First-principles data

With DFT (r2SCAN), we obtain for Hf5CuPb3 (P63/mcm) a formation energy relative to the convex hull of 0.0 meV/atom, a crystal binding energy relative to isolated atoms of 5.08 eV/atom, a N(E_F) of 0.68 per eV per atom, a bare Sommerfeld coefficient of 14.49 mJ/(mol K²), a theoretical density of 13.77 g/cm³ and a formation energy with SOC of -0.190 eV/atom.
Calculations on Cu2Si (C2/m) with DFT (r2SCAN) yield a formation energy relative to the convex hull of 117 meV/atom, a crystal binding energy relative to isolated atoms of 4.10 eV/atom, a N(E_F) of 0.27 per eV per atom, a bare Sommerfeld coefficient of 1.89 mJ/(mol K²) and a theoretical density of 7.04 g/cm³.
With DFT (r2SCAN), we obtain for Ga4In5Mg (P4/mmm) a formation energy relative to the convex hull of 121 meV/atom, a crystal binding energy relative to isolated atoms of 2.43 eV/atom, a N(E_F) of 0.42 per eV per atom, a bare Sommerfeld coefficient of 9.8 mJ/(mol K²) and a theoretical density of 6.47 g/cm³.
Calculations on SnInAg2 (Amm2) with DFT (r2SCAN) yield a formation energy relative to the convex hull of 94 meV/atom, a crystal binding energy relative to isolated atoms of 2.80 eV/atom, a N(E_F) of 0.33 per eV per atom, a bare Sommerfeld coefficient of 3.16 mJ/(mol K²), a theoretical density of 8.64 g/cm³ and a formation energy with SOC of 0.053 eV/atom.
With DFT (r2SCAN), we obtain for AuPt4 (R-3m) a formation energy relative to the convex hull of 25 meV/atom, a crystal binding energy relative to isolated atoms of 5.20 eV/atom, a N(E_F) of 1.47 per eV per atom, a bare Sommerfeld coefficient of 17.30 mJ/(mol K²), a theoretical density of 20.68 g/cm³ and a formation energy with SOC of 0.019 eV/atom.
With DFT (r2SCAN), we obtain for FeCa2B10 (Pbam) a formation energy relative to the convex hull of 44 meV/atom, a crystal binding energy relative to isolated atoms of 5.84 eV/atom, a N(E_F) of 0.03 per eV per atom, a bare Sommerfeld coefficient of 0.9 mJ/(mol K²) and a theoretical density of 3.07 g/cm³.
With DFT (r2SCAN), we obtain for Sn2Au9Ba3 (Immm) a formation energy relative to the convex hull of 57 meV/atom, a crystal binding energy relative to isolated atoms of 3.66 eV/atom, a N(E_F) of 0.32 per eV per atom, a bare Sommerfeld coefficient of 10.5 mJ/(mol K²), a theoretical density of 11.65 g/cm³ and a formation energy with SOC of -0.544 eV/atom.
With DFT (r2SCAN), we obtain for Al2ZnPdIr2Zr3 (Amm2) a formation energy relative to the convex hull of 7 meV/atom, a crystal binding energy relative to isolated atoms of 5.78 eV/atom, a N(E_F) of 0.41 per eV per atom, a bare Sommerfeld coefficient of 8.73 mJ/(mol K²), a theoretical density of 9.44 g/cm³ and a formation energy with SOC of -0.886 eV/atom.
With DFT (r2SCAN), we obtain for Zn6Pt5Ni (P2/m) a formation energy relative to the convex hull of 8 meV/atom, a crystal binding energy relative to isolated atoms of 4.06 eV/atom, a N(E_F) of 0.23 per eV per atom, a bare Sommerfeld coefficient of 6.5 mJ/(mol K²), a theoretical density of 14.32 g/cm³ and a formation energy with SOC of -0.538 eV/atom.
Calculations on Au2AgSc (Pmmn) with DFT (r2SCAN) yield a formation energy relative to the convex hull of 77 meV/atom, a crystal binding energy relative to isolated atoms of 4.01 eV/atom, a N(E_F) of 0.44 per eV per atom, a bare Sommerfeld coefficient of 4.16 mJ/(mol K²), a theoretical density of 12.59 g/cm³ and a formation energy with SOC of -0.591 eV/atom.
With DFT (r2SCAN), we obtain for Al7AuCa2 (P-4m2) a formation energy relative to the convex hull of 54 meV/atom, a crystal binding energy relative to isolated atoms of 3.62 eV/atom, a N(E_F) of 0.20 per eV per atom, a bare Sommerfeld coefficient of 4.7 mJ/(mol K²), a theoretical density of 3.77 g/cm³ and a formation energy with SOC of -0.352 eV/atom.
With DFT (r2SCAN), we obtain for YCoAl (Pnma) a formation energy relative to the convex hull of 5 meV/atom, a crystal binding energy relative to isolated atoms of 4.53 eV/atom, a N(E_F) of 0.69 per eV per atom, a bare Sommerfeld coefficient of 4.86 mJ/(mol K²) and a theoretical density of 5.26 g/cm³.
Calculations on RuMoTi2 (P4/mmm) with DFT (r2SCAN) yield a formation energy relative to the convex hull of 61 meV/atom, a crystal binding energy relative to isolated atoms of 5.76 eV/atom, a N(E_F) of 0.73 per eV per atom, a bare Sommerfeld coefficient of 6.84 mJ/(mol K²) and a theoretical density of 8.08 g/cm³.
With DFT (r2SCAN), we obtain for Hf2SeS2 (Immm) a formation energy relative to the convex hull of 97 meV/atom, a crystal binding energy relative to isolated atoms of 5.82 eV/atom, a N(E_F) of 0.40 per eV per atom, a bare Sommerfeld coefficient of 4.65 mJ/(mol K²), a theoretical density of 7.99 g/cm³ and a formation energy with SOC of -1.585 eV/atom.
With DFT (r2SCAN), we obtain for Ga3V2Ta4C3 (C2/c) a formation energy relative to the convex hull of 11 meV/atom, a crystal binding energy relative to isolated atoms of 6.62 eV/atom, a N(E_F) of 0.48 per eV per atom, a bare Sommerfeld coefficient of 13.7 mJ/(mol K²), a theoretical density of 11.07 g/cm³ and a formation energy with SOC of -0.571 eV/atom.
Calculations on CeRb3F8 (I4/mmm) with DFT (r2SCAN) yield a formation energy relative to the convex hull of 66 meV/atom, a crystal binding energy relative to isolated atoms of 4.28 eV/atom, a N(E_F) of 0.58 per eV per atom, a bare Sommerfeld coefficient of 16.4 mJ/(mol K²) and a theoretical density of 3.82 g/cm³.
With DFT (r2SCAN), we obtain for Mo5Ta (Cmmm) a formation energy relative to the convex hull of 6 meV/atom, a crystal binding energy relative to isolated atoms of 6.11 eV/atom, a N(E_F) of 0.46 per eV per atom, a bare Sommerfeld coefficient of 6.54 mJ/(mol K²), a theoretical density of 11.45 g/cm³ and a formation energy with SOC of -0.092 eV/atom.
With DFT (r2SCAN), we obtain for Sc2MnSnC (P4/mmm) a formation energy relative to the convex hull of 0.0 meV/atom, a crystal binding energy relative to isolated atoms of 5.10 eV/atom, a N(E_F) of 0.18 per eV per atom, a bare Sommerfeld coefficient of 2.10 mJ/(mol K²), a theoretical density of 5.35 g/cm³ and a formation energy with SOC of -0.673 eV/atom.
Calculations on Al4AuCuSr2 (Amm2) with DFT (r2SCAN) yield a formation energy relative to the convex hull of 16 meV/atom, a crystal binding energy relative to isolated atoms of 3.60 eV/atom, a N(E_F) of 0.40 per eV per atom, a bare Sommerfeld coefficient of 7.60 mJ/(mol K²), a theoretical density of 5.03 g/cm³ and a formation energy with SOC of -0.457 eV/atom.
With DFT (r2SCAN), we obtain for TiPd2In2 (Pmmn) a formation energy relative to the convex hull of 43 meV/atom, a crystal binding energy relative to isolated atoms of 4.05 eV/atom, a N(E_F) of 0.47 per eV per atom, a bare Sommerfeld coefficient of 5.55 mJ/(mol K²) and a theoretical density of 8.55 g/cm³.
With DFT (r2SCAN), we obtain for RhBiBa2O6 (Fm-3m) a formation energy relative to the convex hull of 65 meV/atom, a crystal binding energy relative to isolated atoms of 4.75 eV/atom, a N(E_F) of 0.55 per eV per atom, a bare Sommerfeld coefficient of 13.0 mJ/(mol K²), a theoretical density of 7.51 g/cm³ and a formation energy with SOC of -1.816 eV/atom.
Calculations on SnV4Ta3 (P4/mmm) with DFT (r2SCAN) yield a formation energy relative to the convex hull of 55 meV/atom, a crystal binding energy relative to isolated atoms of 5.80 eV/atom, a N(E_F) of 0.61 per eV per atom, a bare Sommerfeld coefficient of 11.44 mJ/(mol K²), a theoretical density of 11.05 g/cm³ and a formation energy with SOC of -0.081 eV/atom.
Experimentally, NiSi (Pnma) has a Sommerfeld coefficient of 1.73 mJ/(mol K²) and a density of 5.86 g/cm³ (B31 (MnP type)). Calculations on MnP-type NiSi with DFT (r2SCAN) yield a formation energy relative to the convex hull of 0.0 meV/atom, a crystal binding energy relative to isolated atoms of 5.14 eV/atom, a N(E_F) of 0.25 per eV per atom, a bare Sommerfeld coefficient of 1.18 mJ/(mol K²) and a theoretical density of 6.06 g/cm³.
Calculations on Ta5Ni4P4 (I4/m) with DFT (r2SCAN) yield a formation energy relative to the convex hull of 0.0 meV/atom, a crystal binding energy relative to isolated atoms of 6.38 eV/atom, a N(E_F) of 0.35 per eV per atom, a bare Sommerfeld coefficient of 10.8 mJ/(mol K²), a theoretical density of 12.25 g/cm³ and a formation energy with SOC of -0.842 eV/atom.
With DFT (r2SCAN), we obtain for SnNi2Mg2 (Immm) a formation energy relative to the convex hull of 53 meV/atom, a crystal binding energy relative to isolated atoms of 3.38 eV/atom, a N(E_F) of 0.42 per eV per atom, a bare Sommerfeld coefficient of 5.00 mJ/(mol K²), a theoretical density of 5.72 g/cm³ and a formation energy with SOC of -0.184 eV/atom.
Calculations on CuMnTeS (R3m) with DFT (r2SCAN) yield a formation energy relative to the convex hull of 77 meV/atom, a crystal binding energy relative to isolated atoms of 3.62 eV/atom, a N(E_F) of 0.49 per eV per atom, a bare Sommerfeld coefficient of 4.60 mJ/(mol K²), a theoretical density of 4.99 g/cm³ and a formation energy with SOC of -0.527 eV/atom.
Calculations on Ga8Cu2Pd (C2/m) with DFT (r2SCAN) yield a formation energy relative to the convex hull of 98 meV/atom, a crystal binding energy relative to isolated atoms of 3.23 eV/atom, a N(E_F) of 0.33 per eV per atom, a bare Sommerfeld coefficient of 8.6 mJ/(mol K²) and a theoretical density of 7.38 g/cm³.
With r²SCAN+rVV10, we obtain for SnMgTe2 (R-3m) a formation energy relative to the convex hull of 54 meV/atom, a crystal binding energy relative to isolated atoms of 3.18 eV/atom, a N(E_F) of 0.02 per eV per atom, a bare Sommerfeld coefficient of 0.24 mJ/(mol K²), a theoretical density of 5.67 g/cm³ and a formation energy with SOC of -0.591 eV/atom.
Calculations on TiSbS2 (C2/c) with DFT (r2SCAN) yield a formation energy relative to the convex hull of 89 meV/atom, a crystal binding energy relative to isolated atoms of 4.32 eV/atom, a N(E_F) of 0.51 per eV per atom, a bare Sommerfeld coefficient of 4.76 mJ/(mol K²), a theoretical density of 4.61 g/cm³ and a formation energy with SOC of -1.034 eV/atom.
With r²SCAN+rVV10, we obtain for Bi5In3Ba2 (Ibam) a formation energy relative to the convex hull of 93 meV/atom, a crystal binding energy relative to isolated atoms of 2.95 eV/atom, a N(E_F) of 0.34 per eV per atom, a bare Sommerfeld coefficient of 8.0 mJ/(mol K²), a theoretical density of 7.79 g/cm³ and a formation energy with SOC of -0.430 eV/atom.
With DFT (r2SCAN), we obtain for Ba4Au2O (P21/m) a formation energy relative to the convex hull of 33 meV/atom, a crystal binding energy relative to isolated atoms of 3.77 eV/atom, a N(E_F) of 0.54 per eV per atom, a bare Sommerfeld coefficient of 8.89 mJ/(mol K²), a theoretical density of 6.04 g/cm³ and a formation energy with SOC of -1.221 eV/atom.
With DFT (r2SCAN), we obtain for Al2PdRu (P4/mmm) a formation energy relative to the convex hull of 0.0 meV/atom, a crystal binding energy relative to isolated atoms of 5.30 eV/atom, a N(E_F) of 0.19 per eV per atom, a bare Sommerfeld coefficient of 1.84 mJ/(mol K²) and a theoretical density of 7.95 g/cm³.